Calculated properties

When stannous telluride (space group Pnma, no. 62) is calculated with hybrid DFT (HSE06), the calculated lowest direct bandgap is 1.11 eV and the calculated band gap including spin-orbit coupling is 0.62 eV. As measured, SnTe (Fm-3m) has a band gap of 0.2 eV. As measured, SnTe (NaCl type, Fm-3m) has a band gap of 0.18 eV (at L).
We ran hybrid DFT (HSE06) on WP3O9 (space group Cc) and found that its calculated lowest direct bandgap is 3.61 eV.
We ran GW (G0W0 from r2SCAN) on Ba2InO3Br (space group P4/nmm, no. 129) and found that its calculated lowest direct bandgap is 4.31 eV, its QP renormalization factor Z_VBM is 0.77, its quasi-particle pole strength at the conduction band bottom is 0.83, its calculated band gap including spin-orbit coupling is 3.70 eV and its calculated direct band gap with SOC is 4.27 eV.
When half-Heusler YPdSb (space group F-43m) is calculated with hybrid DFT (HSE06), the calculated lowest direct bandgap is 1.32 eV and the calculated band gap including spin-orbit coupling is 0.33 eV.